Computed values

At the r²SCAN-L level, VWS₃Se (P3m1) (biaxially strained by +1% in the (0001) plane) shows a magnetization M of 0.15 μ_B/atom.

According to PBEsol, Pd₆RhMn (Fmmm) (constrained to the MnRhNi₆ lattice) has a magnetization M of 0.35 μ_B/atom.

At the r²SCAN+rVV10 level, RhHg₃Cu₈Si₄Te₈Se₈ (C2) shows a magnetization M of 0.00 μ_B/atom.

According to r²SCAN+U, FeNiTeO₆ (P4₂nm) has a magnetization M of 0.00 μ_B/atom.

According to r2SCAN, SnCdCuCs₄As (Pmma) has a magnetization M of 0.00 μ_B/atom.

According to r2SCAN, PtCsO₃ (P6₃/mmc) has a magnetization M of 0.00 μ_B/atom.

At the r2SCAN level, Ba2Sr6Ca3 (R-3m) shows a magnetization M of 0.00 μ_B/atom.

At the PBEsol level, GaCo₃Ta₂ (P6₃/mmc) shows a magnetization M of 0.00 μ_B/atom.

According to PBEsol, MgNbCuNi (F-43m) (on the lattice of MgNbIrNi) has a magnetization M of 0.00 μ_B/atom.

According to LDA, Cu2Cr3TaS8 (R-3m) (spins up-up-down) has a magnetization M of 0.19 μ_B/atom.

At the r²SCAN+rVV10 level, PuLa₂Sr₃Te₆ (C2/m) shows a magnetization M of 0.00 μ_B/atom.

At the DSH level, anhydrous copper nitroprusside (CuFeC₅N₆O) ((001) in-plane biaxial strain of +2.4%, no out-of-plane cell relaxation) shows a magnetization M of 0.07 μ_B/atom.

According to r²SCAN+rVV10, ZnGdCsTe₃ (Cmcm) has a magnetization M of 0.00 μ_B/atom.

At the r2SCAN level, 4H-strontium manganese trioxide shows a magnetization M of 0.00 μ_B/atom.

At the r2SCAN level, ZnFe₆Ge (P4/mmm) shows a magnetization M of 1.84 μ_B/atom.

According to r²SCAN+rVV10, CuBa₂TeS₅ (Cmc2₁) has a magnetization M of 0.00 μ_B/atom.

According to r2SCAN, AlCo₂Ta (Fm3̄m) (biaxially strained by +1% in the (001) plane) has a magnetization M of 0.50 μ_B/atom. Experiment gives unstrained AlCo2Ta (Fm-3m) a saturation moment per atom of 0.375 μB.

According to r²SCAN+rVV10, Ag₂SrSiTe₄ (I4̄2m) has a magnetization M of 0.00 μ_B/atom.

According to r2SCAN, VHfGe (P4/nmm) has a magnetization M of 0.00 μ_B/atom.

At the r²SCAN+rVV10 level, FeCaB (P4/nmm) shows a magnetization M of 0.34 μ_B/atom.

At the HSE06+D3 level, Zn₂Si₂As₃P (C2) shows a magnetization M of 0.00 μ_B/atom.

According to r²SCAN+U, honeycomb-ordered Ni₂Na₃SbO₆ has a magnetization M of 0.00 μ_B/atom.

According to r²SCAN+U, Li2Mn(CO3)2(O2) (P-1) has a magnetization M of 0.00 μ_B/atom.

According to HSE06, rhombohedral K2Sn2O3 (R-3m) has a magnetization M of 0.00 μ_B/atom.